Calculated properties

HSE06 hybrid DFT gives Li2LaNpO2Te2 (P4mm) a theoretical minimum direct band gap of 2.43 eV.
HSE06 hybrid DFT gives LiAgPu₂Se₄ (P2/m, no. 10) a theoretical minimum direct band gap of 1.95 eV.
HSE06 hybrid DFT gives BaS₂ (I4/mcm, no. 140) a theoretical minimum direct band gap of 2.70 eV and a theoretical E_gap with SO coupling of 2.37 eV. Experiment gives BaS2 (C2/c) a band gap of 2.72 eV (nanostructure, diffuse reflectance).
r2SCAN+rVV10 predicts that K2AgSbCl6 (P-1) has a theoretical minimum direct band gap of 2.87 eV and a theoretical E_gap with SO coupling of 1.99 eV.